According to r2SCAN+U, NiBi₂GeO₆ (R3, #146) (at 300 kelvin) has a κL ∥ a (within one 100 nm grain) of 2.6 W/m-K, a lattice contribution to the thermal conductivity along b within one grain of size 100 nm of 2.6 W/m-K and a single-grain lattice thermal conductivity κl (c axis, 100 nm grain) of 2.4 W/m-K.
At the r2SCAN meta-GGA level, Sr₅B₃O₉Cl (C222₁, #20) shows a bulk modulus B0 of 80 GPa.
At the r2SCAN meta-GGA level, the scandium palladium selenide ScPd₅Se (P4/mmm, #123) shows a formation energy from the elements of -0.6 eV/atom.
According to r2SCAN meta-GGA, HgCu₂SiSe₃S (Cm, #8) has an E above hull of 11 meV/atom, a cohesive energy Ec of 3.32 eV/atom, a volumetric mass density of 5.99 g/cc and a SOC-corrected formation energy of -0.388 eV/atom.
At the r2SCAN+rVV10 with HSE06 band edges level, F-43m AlAs(110) on P63/mmc GaSe(0001) shows a ΔEv (film relative to the substrate) of -0.24 eV and a ΔEc (film relative to the substrate) of -0.06 eV.
At the HSE06 hybrid DFT level, the P–vacancy complex (P_Si–V_Hf) in hafnium(IV) silicate (I4₁/amd, #141) (remark: P_Si–v_Hf(-5) may not be converged; P_Si–v_Hf can rearrange into a lower defect; shallow levels aren't counted) shows a lowest charge at which the defect is stable of -5 e.
At the r2SCAN meta-GGA level, ordered Ba₀.₅Sr₀.₅Sb₂ (P1̄, #2) (superlattice with 2/2 periodicity) shows a mean Ba–neighbor distance (10 nearest neighbors) of 3.641 Å.
At the HSE06 hybrid DFT level, BaPdCl4 (Pbcn) shows a calculated direct band gap of 2.91 eV and a calculated energy gap including spin-orbit interaction of 2.87 eV.
According to r2SCAN+rVV10, C₁₆H₁₁Cl₄CsO₆ (P1̄, #2) has an elastic constant C45 of -2.3 GPa, an elastic constant C46 of 2.1 GPa and an elastic constant C56 of 1.4 GPa.
At the BEEF-vdW, on RPBE's structures level, a (0 0 1)-oriented surface of Zr₂CoNi₆ intermetallic (C2/m, #12) shows a BEEF-vdW hydrogen adsorption energy E_ads of -0.62 eV.
At the r2SCAN meta-GGA level, Cr2Al (P-3m1) shows a reflectance at 450 nm of 52 %, a reflectance at 550 nm of 52 %, a reflectance at 633 nm of 56 % and a reflectance at 650 nm of 56 %.
At the r2SCAN meta-GGA level, VMnNi₄ intermetallic (C2/m, #12) shows a magnetization of 0.44 T and an electron spin polarisation at εF of -13 %.
At the r2SCAN meta-GGA level, the strontium lanthanum ruthenium oxide Sr₂LaRuO₆ (P2₁/c, #14) shows a splitting between the top valence band and the next same-spin band of 0.06 eV.
At the r2SCAN meta-GGA level, the zirconium niobium germanide ZrNbGe (I4/mmm, #139) shows a Re(ε) at 633 nm of 2.4 and an ε″(633 nm) of 26.
At the r2SCAN+rVV10 with HSE06 band edges level, a film of SiGe(110) on GaSb(110) shows a ΔEv (film relative to the substrate) of 0.204 eV and a ΔEc (film relative to the substrate) of 0.598 eV.
According to r2SCAN+rVV10, PuCsSeF₂ (Cmcm, #63) has a Pu-site μ_spin magnitude (incl. SOC) of 4.02 μB and a net spin magnetisation including spin-orbit coupling of 4.84 μB per formula unit.
According to r2SCAN meta-GGA, the calcium silver indium silicide Ca₃AgIn₃Si₂ (P6̄2m, #189) (remark: metallic, and in good metals electrons carry most of the heat) has a bulk-to-shear modulus ratio of 1.43, a P-wave velocity VP of 4.72 km/s, a transverse acoustic velocity of 2.84 km/s, a mean sound velocity vm of 3.14 km/s, a ΘD of 328 K and a minimum lattice thermal conductivity κ_min of 0.71 W/m-K.
According to r2SCAN with HSE06 band edges, N incorporated on the O sublattice in strontium hafnium tin oxide Sr₄Hf₃SnO₁₂ (P1̄, #2) (2i position, fractional coordinates 0.22, 0.28, 0.46) has a free-to-bound emission linewidth at 300 K (electron capture in charge state 0) of 0.68 eV.
According to r2SCAN meta-GGA, BaBiCuTe3 (Cmcm) has a volumetric mass density of 6.784 g/cc, an average distance from each atom to its closest neighbor of 2.894 Å, a unit-cell parameter a of 4.523 Å, a unit-cell edge length b of 14.72 Å, a lattice parameter c of 11.66 Å and a mean bond length between the Bi site and its 6 nearest neighbours of 3.119 Å.
According to r2SCAN meta-GGA, the vanadium aluminum carbide V₃Al₂C (P4₁32, #213) has a volumetric mass density of 4.97 g/cc, a cohesive energy Ec of 5.27 eV/atom and a DOS(EF) of 0.52 per eV per atom.
At the r2SCAN meta-GGA level, La3IrSn (Pnma) shows a main component Vzz of the EFG tensor at Sn of 3.88 ×10²¹ V/m² and an electric field gradient asymmetry η at the tin nucleus of 0.67.
At the AMSET in r2SCAN with spin-orbit coupling level, AlBeMgAgTe₄ (I4̄, #82) (temperature: 300, carriers: holes, doping: 19) shows a μh (AMSET, 300 K) of 73 cm²/Vs, a Seebeck coefficient calculated with AMSET at 300 K and a hole concentration of 10¹⁹ cm⁻³ of 308 μV/K and a maximum p-type power factor at 300 K from AMSET of 18.6 μW/(cm K²).
At the r2SCAN+rVV10 level, CsHIBr (Pm, #6) shows a magnitude of CQ(H) of 0.039 MHz, a frequency of the uppermost H NQR line of 0.029 MHz, a main component Vzz of the EFG tensor at I of 30.9 ×10²¹ V/m², an electric field gradient asymmetry η at the iodine nucleus of 0.04, a magnitude of CQ(I) of 514 MHz and a frequency of the uppermost I NQR line of 154 MHz.
At the B3LYP level, hexagonal tungsten monocarbide (P6̄m2, #187) shows an aggregate shear modulus of 292 GPa, a Young's modulus of a randomly oriented polycrystal of 702 GPa, an isotropic transverse contraction ratio of 0.201, a C11 of 722 GPa, a C12 of 232 GPa and a C13 of 159 GPa. In experiments on it, the shear modulus is 270 GPa (ceramic, typical value), the Young's modulus is 696 GPa (simple hexagonal), the Poisson's ratio is 0.194, the C11 is 720 GPa (single crystal, ultrasonic pulse-echo), the C12 is 254 GPa (single crystal, ultrasonic pulse-echo) and the C13 is 267 GPa (single crystal).
At the r2SCAN meta-GGA level, the sodium manganese titanium sulfide Na₂MnTiS₄ (P2/m, #10) (at 300 kelvin) shows a κL of 1.8 W/m-K, a monoisotopic lattice thermal conductivity of 1.8 W/m-K, a lattice thermal conductivity at a grain size of 100 nm of 1.6 W/m-K, a thermal diffusivity due to phonons of 0.90 mm²/s, a CV of 2.04 MJ/(m³ K) and a Cv-weighted anharmonic phonon linewidth as % of frequency of 5.7.
According to Stillinger-Weber (force field), Zn₂Cd₂SSe₃ (R3m, #160) has a lowest optical phonon frequency at Γ (imaginary shown as negative) of 53.00 cm-1.
According to r2SCAN+rVV10, Hf₃Te₂(001) on PbSe(110) (remark: this method failed a lab check: work of separation) has an ideal work of separation (W_sep) of 0.35 J/m^2.
At the r2SCAN+rVV10 level, C10H6Cl4O2P2 (P21) shows a calculated energy gap of 2.9 eV.
According to r2SCAN meta-GGA, Zr₃Ni₈In intermetallic (R3m, #160) has an average QTAIM atomic volume of Zr of 13.5 Å³, an average QTAIM atomic volume of Ni of 13.3 Å³ and an average QTAIM atomic volume of In of 17.0 Å³.
According to r2SCAN meta-GGA, Al₂IrCo₂FeHf₂ (P4̄m2, #115) has a calculated energy gap including spin-orbit interaction of 0.00 eV.
At the r2SCAN meta-GGA level, Y₃MgIn₂ intermetallic (P4/mmm, #123) shows a width of the hyperbolic region of 0.00 eV and a mean ε2 over 800–2500 nm (interband only, no Drude term) of 26.
At the r2SCAN meta-GGA level, rhombohedral Ca3SiO5 (R3m) (-0.5% uniaxial strain along [0001]) shows a lowest optical phonon frequency at Γ (imaginary shown as negative) of 66.37 cm-1, an average electronic part of the relative permittivity of 3.040, an isotropically averaged refractive index n(λ → ∞) of 1.744 and a signed birefringence (nε − nω) of 0.001. In experiments on unstrained Ca3SiO5 (hatrurite, R3m), the refractive index is 1.718 (at 589 nm, along c) and the size of the birefringence is 0.006 (at 589 nm, approximate value, natural mineral).